First-principles data

yttrium indium oxide in Pnma by HSE06 hybrid DFT -> calculated minimum direct band gap 4.28 eV, calculated band gap with SOC 4.27 eV [experimental value: YInO3 (P63cm): band gap = 3.8 eV (powder, diffuse reflectance edge)]
BiPtF7 in P21/c by r2SCAN meta-GGA -> elastic constant C11 82.5 GPa, elastic constant C12 28.6 GPa, elastic constant C13 46.2 GPa, elastic constant C22 54.5 GPa, elastic constant C23 41.5 GPa, elastic constant C33 89.7 GPa
CsReBr4 in Pbca by r2SCAN+rVV10 -> Re quadrupolar coupling constant CQ (absolute value) 2006 MHz, highest nuclear quadrupole resonance frequency of rhenium 602 MHz
rhombohedral PdAl by r2SCAN meta-GGA -> elastic constant C11 283 GPa, elastic constant C12 112 GPa, elastic constant C13 104 GPa, elastic constant C33 287 GPa, elastic constant C44 55.3 GPa, elastic constant C14 11.8 GPa
3R-CuCrO2 (1-102)/tetragonal SrHCl (001) by r2SCAN+rVV10 -> work of separation 0.454 J m-2, shortest distance across the interface 2.61 Å, interface dipole 0.348 eV
Hf2ZrS6 in C2/m by r2SCAN+rVV10 -> K/G 1.80, longitudinal wave speed cL 3.54 km s⁻¹, vt 2.00 km s⁻¹, average sound speed v_avg 2.22 km s⁻¹, θD 232 K, minimal lattice thermal conductivity (k_min) 0.52 W m⁻¹ K⁻¹
VRuP in Pnma by r2SCAN meta-GGA -> average volume per atom 13 A^3/atom
CrTiAsO6 in P-31c by r2SCAN+U -> maximum sphere-projected spin moment 2.49 μB, energy of the lowest competing magnetic order relative to the lowest altermagnetic order -2.1 meV per magnetic atom
Y4PtIn12 in Im-3m by r2SCAN meta-GGA -> wavelength of the reflectance dip 720 nm, R_min at the reflectivity dip 62 %
K2CuHgF6 in I4/m by r2SCAN meta-GGA -> DOS effective mass md* of the conduction band 2.2 m_e, 300 K effective density of conduction-band states NC 7.9e+19 cm⁻³, gap to the next-higher conduction band in the same spin channel 1.94 eV, energy separation to the opposite-spin conduction band minimum 0.56 eV, mh 2.9 m_e, hole DOS effective mass 2.2 m_e
MgZr2In3 in Cmmm by r2SCAN meta-GGA -> modulus of rigidity (G) 53.5 GPa, E 133 GPa, negative ratio of transverse to axial strain 0.24, mass per unit volume 7.01 g/cm³, bulk modulus under hydrostatic loading 86.3 GPa, universal anisotropy index A^U 0.42
half-Heusler YNiBi by r2SCAN meta-GGA -> DOS effective mass md* of the conduction band 2.7 m_e, 300 K effective density of conduction-band states NC 1.1e+20 cm⁻³, energy of the next conduction band above the lowest one 1.98 eV, mh 0.28 m_e, hole DOS effective mass 0.83 m_e, effective valence band density of states (300 K) 1.9e+19 cm⁻³ [experimental value: hole mass = 0.4 m_e (powder, 300 K, density-of-states mass from Seebeck and Hall data)]
YUSe4 in C2/m by r2SCAN+rVV10 -> m*e (∥ layers) 5.6 m_e, DOS effective mass md* of the conduction band 6.6 m_e, 300 K effective density of conduction-band states NC 4.2e+20 cm⁻³, gap to the next-higher conduction band in the same spin channel 0.03 eV, mh 1.2 m_e, effective hole mass in the layer plane 0.98 m_e
RaCr(AsO4)2 in C2/m by r2SCAN+U shifted to the HSE06 gap -> n at 589 nm along the indicatrix axis 24° from the crystallographic c axis 1.91, n(589 nm) at 25° from the b axis 1.95, RI at 589 nm (almost normal to the bc plane) 2.23
LaOH in R-3m by GAM -> calculated minimum direct band gap 2.884 eV
TaNb3In2C2 in P3m1 by r2SCAN meta-GGA -> reflectivity (450 nm) 51 %, reflectivity (550 nm) 46 %, reflectivity (633 nm) 46 %, reflectivity (650 nm) 46 %
cassiterite (stannic oxide), O interstitial (O_{i}) by HSE06 hybrid DFT -> transition level ε(+2/+1) measured from the VBM 0.48 eV, transition level ε(+2/+1) measured down from the CBM 2.36 eV, transition level ε(+1/0) measured from the VBM 0.53 eV, donor ionization energy (+1/0) 2.31 eV
Na2In(CO3)(PO4) in P21/m by r2SCAN meta-GGA -> bulk elastic modulus 46 GPa
BaRh2BiSb in P21/m by r2SCAN meta-GGA -> electron occupation of the 5p subshell per barium atom 6.0, Ba 5p-band center vs. EF (occupied states) -13.44 eV, electron occupation of the 4d subshell per rhodium atom 8.6, Rh 4d-band center vs. EF (occupied states) -2.15 eV, electron occupation of the 6s subshell per bismuth atom 1.8, Bi 6s-band center vs. EF (occupied states) -11.17 eV
Heusler MgNi2In in Fm-3m by r2SCAN meta-GGA -> CIE L* 70, CIELAB a* 14, CIELAB b* (+ yellow, − blue) 5, C* 15
TiSnO4 in I41md by r2SCAN+rVV10 -> bulk elastic modulus 224 GPa
Au (001)/Sc-terminated ScB2 (11−21) (aluminium diboride type) by r2SCAN+rVV10 -> work of separation 2.81 J m-2, work of adhesion (capped at twice the metal surface energy) 2.79 J m-2, wetting angle θ 0 degrees, interfacial distance 1.54 Å
ScAl2 in P63/mmc by r2SCAN meta-GGA -> reflectivity (450 nm) 54 %, reflectivity (550 nm) 62 %, reflectivity (633 nm) 62 %, reflectivity (650 nm) 61 %
RaIn2O4 in P21/m by r2SCAN with spin–orbit coupling -> valence-band spin splitting 0.00 meV, valence-band spin-splitting strength αv 0.00 eV Å, spin splitting ΔCB 0.00 meV, spin-splitting strength α in the conduction band 0.00 eV Å